First-principles data

When Ti₃Mo₂Zn (space group P4/mmm) is calculated with TPSS, the volume is 15.5 Å³ per atom.
When Pt4S (space group P-421c) (at 10 GPa) is calculated with MACE-MPA-0 (machine-learned potential), the volume is 14.6 Å³ per atom.
When SrCa2MoN4 (space group Pmn21) (at 2 GPa) is calculated with HSE06 hybrid DFT, the volume is 17.0 Å³ per atom.
We ran PET-OMat-S (machine-learned potential) on MgY₂Pd₃ (space group P4/mmm) and found that its volume is 20.0 Å³ per atom.
Experiment gives CsFeBP3O11 (Pnma) a volume of 13.38 Å³/atom (293 K, diffraction). We ran r²SCAN+U on CsFeBP3O11 (space group Pnma) and found that its volume is 13.8 Å³ per atom.
When Pb2SeTe (space group Cm) is calculated with DFT-LDA, the volume is 29.2 Å³ per atom.
We ran DFT (PBEsol) on CdMg3S2Te2 (space group Pm) (+0.75% biaxial strain in the (001) plane) and found that its volume is 28.2 Å³ per atom.
When N2O (space group Pnma) is calculated with HSE06+D3, the volume is 16.1 Å³ per atom.
When Sc₃Ti₅N₈ (space group R3̄m) (+1% uniaxial strain along [1-100]) is calculated with DFT (PBEsol), the volume is 10.0 Å³ per atom.
When RhPtAgAl (space group F4̄3m) (at 10 GPa) is calculated with TM, the volume is 14.3 Å³ per atom.
We ran r²SCAN+D3(BJ) on C₁₈H₁₂AgS₁₂ (space group P1̄) and found that its volume is 12.7 Å³ per atom.
When BaSrMnO₄ (space group I4mm) is calculated with r²SCAN+U, the volume is 13.8 Å³ per atom.
We ran r²SCAN+SOC on BaTiP₂ (space group R3̄m) and found that its volume is 22.8 Å³ per atom.
We ran rVV10 on tungsten pentafluoride (space group C2/c) (-1.2% biaxial strain in the (001) plane) and found that its volume is 13.6 Å³ per atom.
We ran MACE-MPA-0 (machine-learned potential) on BaAgPO4 (space group I-4) and found that its volume is 19.8 Å³ per atom.
We ran r2SCAN meta-GGA on Cu2NiO3 (space group Pmmn) and found that its volume is 9.8 Å³ per atom.